Computed values

With r2SCAN, we obtain for Rh2PtGa2 in P-3m1 a cell volume per atom of 15.2 Å³/atom.
Calculations on Cs2Mn4Se5 in I4/m with r2SCAN+rVV10 yield a cell volume per atom of 29.4 Å³/atom.
Calculations on TiTaO4 in Pc with r2SCAN+U yield a cell volume per atom of 11.3 Å³/atom.
With r2SCAN-L, we obtain for Cs3RbAu2P2 in Pm (-3% biaxial strain in the (001) plane) a cell volume per atom of 33.4 Å³/atom.
With r2SCAN+D3(BJ), we obtain for TiPtTe4 in P2/m a cell volume per atom of 26.8 Å³/atom.
Calculations on C6H4BrNO3 in P21/c (at 3 GPa) with r2SCAN+D3(BJ) yield a cell volume per atom of 10.1 Å³/atom. In the lab, C6H4BrNO3 (P21/c) at ambient pressure shows a volume of 12.58 Å³/atom (293 K, diffraction).
Calculations on PdAu4Ag3 in I4/mmm with HSE06 yield a cell volume per atom of 17.2 Å³/atom.
With r2SCAN, we obtain for La2Ni2In in Cmmm a cell volume per atom of 23.1 Å³/atom.
Calculations on AgAu3Ga2 in C2/c with r2SCAN yield a cell volume per atom of 17.9 Å³/atom.
With rev-vdW-DF2, we obtain for MoReS4 in P-6m2 (at 0.5 GPa) a cell volume per atom of 17.5 Å³/atom.
With HSE06, we obtain for CsAgPo in P4/nmm a cell volume per atom of 38.9 Å³/atom.
Calculations on a random alloy of Sc1.5Ti1.5InN in Pm-3m with r2SCAN yield a cell volume per atom of 16.2 Å³/atom.
Calculations on Cd2ZnI6 in Cm with r2SCAN yield a cell volume per atom of 37.2 Å³/atom.
With r2SCAN+rVV10, we obtain for PbIn2PaBr8 in P2/m a cell volume per atom of 37.7 Å³/atom.
Calculations on Y4NbV3Si4 in I-42m with SevenNet-l3i5 (machine-learned potential) yield a cell volume per atom of 19.9 Å³/atom.
With r2SCAN, we obtain for Rh5CuAl4 in P4/mmm a cell volume per atom of 13.1 Å³/atom.
Calculations on Mg2Y in I4_1/amd with PBEsol yield a cell volume per atom of 25.6 Å³/atom. Experimentally, Mg2Y (P63/mmc) has a volume of 25.65 Å³/atom (diffraction).
With r2SCAN, we obtain for Sc5Rh4Ga in P4/mmm a cell volume per atom of 17.0 Å³/atom.
With r2SCAN+rVV10, we obtain for Sc2VTe5 in P-1 a cell volume per atom of 29.0 Å³/atom.
With HSE06, we obtain for Hf3TiRu2Pt2Sb4 in C2 a cell volume per atom of 20.4 Å³/atom.
With r2SCAN, we obtain for Cu2Au8Ge in Immm a cell volume per atom of 16.9 Å³/atom.
With r2SCAN+rVV10, we obtain for CsNbS4 in C2/c a cell volume per atom of 32.4 Å³/atom.
With r2SCAN, we obtain for ScAgZn6 in Cmmm (Cmmm order) a cell volume per atom of 15.8 Å³/atom.
With r2SCAN+rVV10, we obtain for CaSn2Br6 in C2/m a cell volume per atom of 30.9 Å³/atom.
With MS0, we obtain for Cr3N2 in R-3m a cell volume per atom of 8.7 Å³/atom.
With PET-OMat-S (machine-learned potential), we obtain for Ru2NiCu5 in C2/m a cell volume per atom of 12.4 Å³/atom.
Calculations on double perovskite Cs2NaScBr6 with PBEsol yield a cell volume per atom of 33.2 Å³/atom.
With PBEsol, we obtain for HfMoN2 in P-6m2 a cell volume per atom of 10.8 Å³/atom.
Calculations on MnFeAl4 in P4/mmm with r2SCAN yield a cell volume per atom of 13.3 Å³/atom.
Calculations on TaVAl2 in P4/mmm with LDA yield a cell volume per atom of 14.8 Å³/atom.
With r2SCAN, we obtain for Sc2Co5ZnSi2 in P4/mbm a cell volume per atom of 13.1 Å³/atom.
With MACE-MPA-0 (machine-learned potential), we obtain for Fe5In in Cmmm a cell volume per atom of 13.3 Å³/atom.